Terbium (Tb)'s first ionization energy is 5.86 eV. The element antimony (Sb) has a first ionization energy of 8.61 eV.